First-principles data

cubic ScHf₁₆Ni₃₁Al₁₆ [I4̄3m, cubic] by a learned potential, on a structure that the potential relaxed and DFT didn't => equilibrium volume V_0 from ML force field relaxation only (no DFT relaxation) 14.06 Å³/atom, MLIP formation energy (MLIP-relaxed structure, no DFT relaxation) -0.599 eV/atom, ML-potential decomposition energy (negative if stable, structure relaxed by the potential and not by DFT) 49 meV/atom
orthorhombic Cr₂P [Pnma, orthorhombic] by r²SCAN => average net Bader charge per Cr atom 0.74 e, average net Bader charge per P atom -1.47 e
Ba₅Ta₄O₁₅ (0001)/LaP (100) interface by r2SCAN+rVV10 with HSE06 band edges => E_v(Ba₅Ta₄O₁₅) - E_v(LaP) -3.63 eV, E_c(Ba₅Ta₄O₁₅) - E_c(LaP) 0.65 eV
orthorhombic AlNbO₄ [Pbcn, orthorhombic] by r²SCAN => C44 117 GPa, C55 207 GPa, C66 78.8 GPa
vertical PbI₂/SiH heterostructure of monolayers by r2SCAN+rVV10 => binding energy E_b 6.61 meV Å⁻², interlayer distance 2.90 angstrom, interface dipole potential step -0.0123 eV
orthorhombic Ce₃PtZrO₉ [Fmmm, orthorhombic] by r²SCAN => D_calc 7.83 g/cm3, formation energy with respect to competing phases 74 meV/atom, cohesive energy per atom 6.68 eV/atom
RbAuPSeS2 [C2/m] by r2SCAN+rVV10 => calculated E_gap 1.71 eV
orthorhombic Sr₂GaCmO₅ [Fmmm, orthorhombic] by r²SCAN => d_NN(Ga–O) 1.83 angstrom, Cm–O nearest-neighbor distance 2.30 angstrom, d_NN(Sr–O) 2.39 angstrom
tetragonal BeSiB₂P₄ [I4̄, tetragonal] by G₀W₀@r2SCAN => calculated lowest direct energy gap at the G0W0 level including spin–orbit interaction 1.93 eV, calculated direct QP gap minus fundamental QP gap (G_0W_0, SOC included) 0.01 eV
trigonal KCa₂La₅Eu₄ [P3̄m1, trigonal] by r2SCAN+rVV10 => E_f 0.04 eV/atom
orthorhombic La₄C₂Cl₅ [Immm, orthorhombic] by r2SCAN+rVV10 => interband part of Im ε(ω) at a photon energy of 3 eV 3.6, interband part of Im ε(ω) at a photon energy of 5 eV 1.9
theta-CuAl₂ by rev-vdW-DF2 => elastic stiffness coefficient c33 189 GPa, elastic stiffness coefficient c44 23.3 GPa, elastic stiffness coefficient c66 46.0 GPa
2H delafossite YCuO₂ by r²SCAN => calculated E_gap 3.01 eV; vs measured: YCuO2 (phase not stated): optical gap = 3.5 eV
orthorhombic YAgGa₂ [Pnma, orthorhombic] by r²SCAN => average net Bader charge per Y atom 1.62 e, average net Bader charge per Ag atom -0.61 e, average net Bader charge per Ga atom -0.50 e
I4/mmm Sr2TiO4(001) on P-3m1 ZrSe2(0001) by r2SCAN+rVV10 => work per unit area to separate the interface into two free surfaces 0.40 J/m², shortest nearest-neighbor distance across the interface 3.08 angstrom, interfacial dipole energy -1.15 eV
Fm-3m ZrN(100) on Pm-3n Nb3Au(100) by r2SCAN+rVV10 => work per unit area to separate the interface into two free surfaces 2.78 J/m², shortest nearest-neighbor distance across the interface 2.23 angstrom, contact potential difference V_CPD -2.42 eV
12R-Cs₂NaFeF₆ by r2SCAN+U => energy offset ΔE to the next same-spin valence band 0.00 eV, depth of the opposite-spin valence-band top below the VBM 0.20 eV
orthorhombic CClF₃ [Cmc2₁, orthorhombic], external pressure of 8 GPa by HSE06+BSE => electron–hole binding energy of the lowest direct excitonic state 3.298 eV, optical gap (lowest bright exciton) 7.325 eV, BSE refractive index at 589 nm 1.638
cubic Fr₂NaCmBr₆ [Fm3̄m, cubic] by r2SCAN+rVV10 => energy above the ground-state hull 0.0 meV/atom, D_calc 5.42 g/cm3, total magnetization 7 μB per formula unit, E_form (SOC) -2.026 eV/atom
tetragonal NiPdGe [P4/nmm, tetragonal] by r2SCAN+DMFT at 600 K with a fixed double counting, paramagnetic => calculated paramagnetic-phase band gap from dynamical mean-field theory 0.0 eV, ratio of the DMFT effective mass to the band mass 1.13, γ_DMFT per f.u. 1.2 mJ/(mol K²), DMFT local moment μ_loc (instantaneous) 0.964 Bohr magnetons, DMFT local moment m_loc on long timescales 0.03 Bohr magnetons
SrMgCrF7 [P21/c], temperature: 300, mass of: Sr, mass: 137.3 by Boltzmann equation in the hybrid HSE06, with Sr's mass set to 137.3 => average phonon linewidth-to-frequency ratio at 300 K from the HSE06 Boltzmann transport equation with the mass of one element altered 4.80 %, relative coherence contribution to the lattice thermal conductivity at 300 K (BTE, HSE06, mass of one element modified) 47.00 %, four-phonon scattering fraction for heat-carrying phonons at 300 K (BTE, HSE06, one element's mass changed) 15.0 %, phonon mean free path at 50% cumulative lattice thermal conductivity at 300 K (BTE, HSE06, one element's mass changed) 3.0 nm
wurtzite ZnO [P63mc], In on Zn's site next to Li on Zn's site by HSE06 => net spin moment at charge 0 0 Bohr magnetons
CaSc3Fe [Pm-3m] by r²SCAN => magnetisation μ_0M 0.013 T, degree of spin polarisation at the Fermi energy 28 %
triclinic C₈H₁₁CdN₉O₁₀ [P1̄, triclinic] by r2SCAN+rVV10 => average Bader volume of Cd 14.0 Å3, average Bader volume of C 6.9 Å3, average Bader volume of O 14.4 Å3, average Bader volume of N 11.3 Å3, average Bader volume of H 3.2 Å3
monolayer GaS on Cu(110) by r2SCAN+rVV10 => unrelaxed interfacial cleavage energy 0.746 J/m², interlayer distance 2.181 angstrom, WF of the contact 4.469 eV, vacuum level (VL) shift due to the added sheet -0.384 eV
monoclinic Tl₂RuBr₂Cl₄ [C2/m, monoclinic] by r2SCAN+rVV10 shifted to the HSE06 gap => 589 nm refractive index along an indicatrix axis inclined at 31° to a 2.32, refractive index along the b axis at 589 nm 2.76, index of refraction at 589 nm for light polarized 15° from the c-axis 2.86
monoclinic Rb₂Y₂NpSe₆ [C2/m, monoclinic] by r2SCAN+rVV10 => calculated E_gap 1.47 eV
Gd2O3 [Ia-3] by LDA => lattice parameter a 10.622 angstrom; vs measured: a = 10.8 Å (powder XRD)
cubic Ga₄SbAs₃ [P4̄3m, cubic] by GW (G₀W₀@r2SCAN) => calculated E_g^dir 0.90 eV, Z factor at the valence band edge 0.76, quasiparticle weight at the conduction band minimum 0.77, calculated band gap in the presence of spin-orbit coupling 0.76 eV, calculated minimum direct band gap with spin-orbit coupling 0.76 eV; vs measured: GaAs0.75Sb0.25 (alloy, F-43m): band gap = 1.08 eV (film, 300 K, photoemission)
tetragonal BaCaZn (110) [P4/nmm, tetragonal], t_film = 8.1 Å by HSE06 => work function φ 2.60 eV
orthorhombic La₃Ga₂Al₉ [Immm, orthorhombic] by r²SCAN => reflectance at a wavelength of 450 nm 64 %, reflectance at a wavelength of 550 nm 63 %, reflectance at a wavelength of 633 nm 64 %, reflectance at a wavelength of 650 nm 64 %
Sr-terminated SrZrO₃ (101)–Sn (100) interface by r2SCAN+rVV10 (remark: this method failed a lab check: a work of adhesion's change between two substrates) => reversible work per unit area to separate the interface into two free surfaces 0.640 J/m², work of adhesion W_ad (at most 2γ_metal) 0.636 J/m², angle of contact 85.9 degrees